Computed values

formula	symmetry	case	functional	result	measured
Ni3Al4O9	P-1	-	r²SCAN	maximum local magnetic moment 1.63 μ_B; magnetic polarization J 0.00 T; FM stabilisation energy against the most favourable competing order -77 meV per magnetic atom	-
IrCu3Al6	P3m1	-	r²SCAN	closest Cu–Al contact distance 2.43 Å; closest Ir–Al contact distance 2.45 Å	-
La2MgNi3Ge4	P-4m2	-	r²SCAN	La 5d PDOS at E_F (states/eV/La atom) 0.46; La 4f PDOS at E_F (states/eV/La atom) 0.085; Ni 3d PDOS at E_F (states/eV/Ni atom) 0.57; Ge 4s PDOS at E_F (states/eV/Ge atom) 0.042; Ge 4p PDOS at E_F (states/eV/Ge atom) 0.32	-
BaSrLaAlS5	Ima2	-	PBEsol ΔSCF, scaled to measurement	estimated lowest 4f→5d absorption energy of Ce³⁺ 2.80 eV	-
CsAgPbF6	P312	-	AM05	mean atomic volume 23 Å3/atom	-
TlSbO2	C2/c	121Sb Mössbauer spectrum	r²SCAN+rVV10	isomeric shift of Sb referred to InSb -1.51 mm/s; antimony nuclear quadrupole coupling e²Qq 14.67 mm/s; Sb-site V_zz -33.5 ×10²¹ V/m²; η_Q(Sb) 0.40	-
niningerite (MgS)	-	element: S	r²SCAN, with a core hole	mean S 2p3/2 core-level binding energy from core-hole calculations 160.28 eV; largest S 2p3/2 core-level shift between any two sites 0.00 eV	-
Sr2RhPd4Sb3	P-4m2	-	r²SCAN	color coordinate L* 77; a* coordinate in CIELAB color space 0.00; colour coordinate b* 21; CIE 1976 a,b chroma 21	-
Ba2Ho(BO3)2Cl	P2_1/m	-	r²SCAN	Ba rms displacement from equilibrium along a, ⟨u_a²⟩^(1/2), at 298 K 0.094 Å; b-axis RMS displacement of Ba at 298 K 0.098 Å; rms displacement of Ba along c at 298 K 0.100 Å; Ho rms displacement from equilibrium along a, ⟨u_a²⟩^(1/2), at 298 K 0.067 Å; b-axis RMS displacement of Ho at 298 K 0.065 Å; rms displacement of Ho along c at 298 K 0.081 Å	-
PdV2S4	P-1	-	r²SCAN	ratio of bulk to shear moduli (K/G) 1.79; v_l 5.04 km s⁻¹; shear sound velocity 2.85 km s⁻¹; average sound velocity 3.17 km s⁻¹; T_D 365 K; minimum lattice contribution to the thermal conductivity 0.89 W/(m·K)	-
Ni3Al	P6_3/mmc	(10-10) surface, 8.7 Å thick	HSE06	theoretical energy band gap 0.0 eV	bulk Ni3Al (phase not stated): band gap = 0 eV (metallic, no gap)
KBe2(BO3)F2	R32	-	r²SCAN	n (E ⊥ c) 1.491; n_c 1.411	refractive index = 1.479 (single crystal, at 589.3 nm, in the basal plane), refractive index = 1.4044 (at 400 nm, along c)